Simulation summary

Compound  Space group  Case  Method  Remark  Result  experiment
monoclinic MgHgSe2  C2/m, no. 12  -  r2SCAN+rVV10 shifted to the HSE06 gap  -  refractive index in the long-wavelength limit 2.70; electronic part of the relative permittivity (ε_el) 7.30; n at 589 nm 3.05; birefringence in the long-wavelength limit 0.803; birefringence at 589 nm 0.934; direct absorption edge (α = 1 μm⁻¹) 2.19 eV  -
wurtzite AlP  P63mc  -  r²SCAN  signs depend on the cell's orientation  piezoelectric polarisation per unit strain, e15 -0.06 C/m2; piezoelectric polarisation per unit strain, e31 -0.07 C/m2; piezoelectric polarisation per unit strain, e33 0.10 C/m2  -
black dioptase (CuSiO3)  R-3  -  r²SCAN  -  dE_g/dP 1.1 meV/GPa; computed volumetric deformation potential of the energy gap -0.10 eV; computed volume deformation potential of the minimum direct band gap -0.10 eV; logarithmic derivative of the magnetic moment with respect to volume -0.01; bulk modulus of elasticity 88.5 GPa  -
monoclinic sulfur dioxide  P2_1, no. 4  1.5 GPa  r2SCAN+D3(BJ)  -  frequency of the lowest Γ-point optical mode (negative values denote imaginary frequencies) 71.44 cm⁻¹  -
rhombohedral lithium hexafluorotantalate  R-3, no. 148  (10-14) surface plane, half a plane of F termination above half a plane of F and LiTaF2, from the bulk band edges  HSE  -  surface electron affinity χ 3.42 eV  -
hexagonal VSn  P6/mmm, no. 191  -  r²SCAN  -  D(E_F) with spin-orbit interaction 0.41 per eV per atom  -
monoclinic NaGdIn2Br6  C2, no. 5  -  r2SCAN+rVV10  -  valence band effective density of states N_v at 300 K 2.3e+20 cm^-3; VB1–VB2 splitting in the spin channel of the VBM 0.42 eV; ΔE to VB top of opposite spin 0.02 eV  -
RbTlHg2Br8  P-1  -  r2SCAN+rVV10  -  E_above_hull 36 meV atom⁻¹; cohesive energy 2.15 eV/atom; mass density 5.42 g/cm3; E_form (SOC) -0.769 eV/atom  -
hexagonal Ca3Mg3Zn2  P-62m, no. 189  -  r²SCAN  -  zz component of the Ca electric-field-gradient tensor in its principal axis system 1.75 ×10²¹ V/m²; Ca-site field-gradient asymmetry parameter 0.16; abs(C_Q) for Ca 1.72 MHz; frequency of the uppermost Ca NQR line 0.369 MHz; zz component of the Mg electric-field-gradient tensor in its principal axis system 1.46 ×10²¹ V/m²; Mg-site field-gradient asymmetry parameter 0.41  -
Ba4Bi2O  I4mm  -  r2SCAN and r2SCAN+rVV10  signs depend on the cell's orientation  r33^ion -2.12 pm/V; r51^ion 3.00 pm/V; r13^ion 1.71 pm/V  -
tetragonal Rb2ZrCl4Br2  I4/mmm, no. 139  fixed Rb2TiCl4Br2 cell  GGA-PBEsol  -  average high-frequency dielectric constant 3.457; mean long-wavelength refractive index 1.859; linear birefringence (e-ray index minus o-ray index) 0.063  -
orthorhombic Cr2O2ClF  Pmm2, no. 25  -  r2SCAN+U+rVV10  -  in-plane conduction-band effective mass 1.4 m0; density of states effective mass for electrons 4.6 m0; electron effective density of states (Nc) at 300 K 2.5e+20 cm^-3; energy offset of the next same-spin conduction band 0.09 eV; absolute energy difference between the majority- and minority-spin conduction band edges 0.68 eV; effective mass of holes 1.5 m0  -
trigonal Ag5MgSbO6  P-31c, no. 163  -  r²SCAN  -  zz component of the Mg electric-field-gradient tensor in its principal axis system 0.65 ×10²¹ V/m²; Mg-site field-gradient asymmetry parameter 0.00; abs(C_Q) for Mg 3.13 MHz; frequency of the uppermost Mg NQR line 0.939 MHz; zz component of the Sb electric-field-gradient tensor in its principal axis system 0.45 ×10²¹ V/m²; Sb-site field-gradient asymmetry parameter 0.00  -
hexagonal PtPb  -  -  revPBE+D3  -  formation energy -0.13 eV/atom  formation enthalpy = -69 kJ/mol (by direct synthesis calorimetry)
tetragonal BaRhAsF  P4/nmm, no. 129  -  r²SCAN  -  spin polarisation of the current 28 %  -
monoclinic RbSm(CO3)2  C2/c, no. 15  -  r²SCAN  -  frequency of the strongest IR mode 1354 cm⁻¹; intensity of the strongest infrared line 2712 km/mol; total IR intensity 8141 km/mol; highest polar LO phonon frequency 1625 cm⁻¹  -